[SevenNet-l3i5 (machine-learned potential)] SrMg2Nb2O8 (R3m, #160) (remark: without LO-TO splitting): ω_max(Γ) = 1017 cm^-1
[TM] SrSc2In3 (P4/mmm, #123): N(E) within ~0.2 eV of EF = 0.723 states/eV per atom
[r2SCAN+rVV10] ernstburkeite (C2H30MgO18S2): volume = 9.3 Å^3/atom [experimental value: volume = 9.89 Å³/atom (diffraction)]
[DFT-r2SCAN] Pr4O4(PO4)Cl (Pmn21, #31): formation energy per atom = -3.38 eV per atom